DFT results

crystal	symmetry	system	theory	remark	result	measured
W3MoSe2Te6	P3m1, no. 156	-	SCAN	-	calculated band gap 0.36 eV	-
Sc3HfFe8	R3m, no. 160	-	r2SCAN + spin-orbit coupling	-	spin magnetisation 0.91 T	-
BaMg2Sn2	P4/nmm, no. 129	-	r2SCAN + spin-orbit coupling	The undoped crystal's own electrons and holes change the coefficient by 10 μV/K or more up to 10²¹ per cm³ at 300 K, up to 10²¹ at 600 K and up to 10²¹ at 900 K, and the second set's often at heavier doping and lower temperature too. Those values, of which some even have their sign reversed, hang on the overlap, and on giving electrons and holes the same relaxation time. r2SCAN can close a real gap. HSE06 gives these bands no gap	undoped Seebeck coefficient with scattering by density of states (300 K) -1 μV/K; undoped Seebeck coefficient with scattering by density of states (600 K) 2 μV/K; undoped Seebeck coefficient with scattering by density of states (900 K) -2 μV/K	-
Na2Pr4O2Cl9	P2_1/m, no. 11	-	r²SCAN	-	electrons per atom (filled shells, Pr 5d) 1.4; band centre from the valence band top (filled shells, Pr 5d) -5.82 eV; electrons per atom (filled shells, O 2p) 4.8; band centre from the valence band top (filled shells, O 2p) -5.72 eV; electrons per atom (filled shells, Cl 3p) 5.5; band centre from the valence band top (filled shells, Cl 3p) -5.81 eV	-
FeB2 (iron diboride)	Pmmn, no. 59	-	r²SCAN	-	resistivity times mean free path along worst axis 47.0 ×10⁻¹⁶ Ω m²	-
LaSiAs3	Pna21	(110) surface, ending in La over LaAs, from the bulk band edges	HSE	-	surface ionization energy 4.39 eV	-
rutile germanium dioxide	-	interstitial argon diffusion, net charge 0	HSE	this method missed its lab check	migration barrier (along [0 0 1]) 0.17 eV	-
PtGe2Te2S2	C2/m, no. 12	temperature: 300 K	r2SCAN+rVV10	-	cubic forces at classical thermal displacements percent of harmonic 16; four phonon percent of heat carrying phonons scattering 6; tunnelling percent of conductivity 1	-
δ-GeS2	I41/acd	O on S's site, site 32g at 0.03 0.01 0.88	r2SCAN+rVV10 with HSE06 band edges	further charges may be stable	transition level above valence band (+1/0) 0.06 eV; transition level below conduction band (+1/0) 3.30 eV	-
anhydrite (calcium sulfate)	-	-	DFT-LDA	-	volume 12.2 Å³ per atom	volume 12.72 Å³/atom (diffraction)
PtCo2Pd	P4mm	on the lattice of FeCo2Pd	GGA-PBEsol	-	lowest optical phonon at the zone centre (negative if imaginary) 123.2 cm⁻¹	-
CdHg3Te4	I-42m, no. 121	-	HSE	-	volume 35.3 Å³ per atom	-
La2AgZn	Fm-3m, no. 225	-	r²SCAN	-	absorption of a small sphere in water (400 to 700 nm) 25 μm²/μm³; absorption of a small sphere in water (700 to 1350 nm) 6.3 μm²/μm³	-
TlHF2	R-3m, no. 166	-	GGA-PBEsol	-	lowest optical phonon at the zone centre (negative if imaginary) 77.83 cm⁻¹; mean electronic relative permittivity 2.469; long-wavelength refractive index (mean over directions) 1.571; birefringence (extraordinary less ordinary index) -0.031	-
TaNb2W8	C2/m	-	GGA-PBEsol	-	volume 16.1 Å³ per atom	-
Bi6O8S	R-3	-	r²SCAN	-	highest phonon frequency 626 cm-1; mean phonon frequency 247 cm-1; Debye temperature of the mean phonon frequency 475 K; widest phonon gap 32 cm-1; zero point energy 46.0 meV/atom; isochoric specific heat at 298 K 0.226 J/(g K)	-
Ra3Mg2As4	C2/m, no. 12	-	r2SCAN+rVV10	-	sunlight absorbed by an opaque piece 70 %; daylight through a 10 nm film 52 %; width of hyperbolic range 0.00 eV; mean interband ε2 from 800 to 2500 nm 0.97	-
KTl2Pb2Br7	Imm2, no. 44	-	r2SCAN+rVV10	-	field gradient Vzz (Pb) -10.6 ×10²¹ V/m²; field gradient's asymmetry (Pb) 0.98	-
LaY2P3	Immm, no. 71	-	r²SCAN	-	nearest neighbours (Y–P) 2.84 Å; nearest neighbours (La–P) 2.92 Å	-
Sc17Mo3TcO36	P1, no. 1	-	r²SCAN	the magnetic order is undecided	magnetic moment 0.00 μB per atom	-
potassium nitrate phase IV	-	-	r²SCAN	-	field gradient Vzz (K) 1.17 ×10²¹ V/m²; field gradient's asymmetry (K) 0.06; quadrupole coupling size (K) 1.71 MHz; highest NQR line (K) 0.854 MHz; field gradient Vzz (N) -0.23 ×10²¹ V/m²; field gradient's asymmetry (N) 0.60	-
SrSn3O4	P-62c, no. 190	-	r²SCAN	-	volume 18.2 Å³ per atom	-
TaVMo6	P4/mmm	-	r²SCAN	-	unscreened plasma energy of free electrons 7.20 eV; lowest plasmon 11.08 eV; plasmonic quality −ε1/ε2 at 633 nm 0.01; sunlight absorbed by an opaque piece 34 %; daylight through a 10 nm film 14 %; width of hyperbolic range 0.00 eV	-
Fm-3m YP(100) on Fm-3m MnSe(100)	-	-	r2SCAN+rVV10	-	shortest distance across 2.63 Å; interface dipole -0.69 eV	-
K3(CO3)2	Pnnm, no. 58	-	r²SCAN	-	plasma frequency 0.52 eV; rms Fermi velocity 0.43 ×10⁵ m/s; resistivity times mean free path 85.3 ×10⁻¹⁶ Ω m²; lowest plasma frequency 0.27 eV; highest plasma frequency 0.73 eV; resistivity times mean free path along best axis 41.7 ×10⁻¹⁶ Ω m²	-
Ni8Pt	I4/mmm, no. 139	-	r²SCAN	-	magnetisation 0.76 T; spin polarisation at Fermi level -76 %	-
Mg2TaN3	C2/c	at 300 K	r²SCAN	-	median free path (heat carriers) 180 nm; median speed (heat carriers) 3.6 km/s; median lifetime (heat carriers) 44 ps	-
CoAl2Cl8 (cobalt(II) tetrachloroaluminate)	C2/c, no. 15	-	r2SCAN+U+rVV10	-	distance to the next valence band of its spin 0.01 eV	-
I41/a ZrGeO4(001) on Pnma BaBr2(100)	-	-	r2SCAN+rVV10	-	work of separation 0.498 J/m²; shortest distance across 2.74 Å; interface dipole -0.232 eV	-
Rb4SnGeSe6	P1, no. 1	-	r2SCAN + spin-orbit coupling	-	valence spin splitting 7 meV; conduction spin splitting 0.00 meV	-
Cd4SSe3	P-4m2, no. 115	-	SG4	-	volume 27.4 Å³ per atom	-
LaMg5Ga2	Immm, no. 71	-	r²SCAN	doubtful: it includes the strain energy of another functional's geometry	formation energy -0.30 eV per atom	-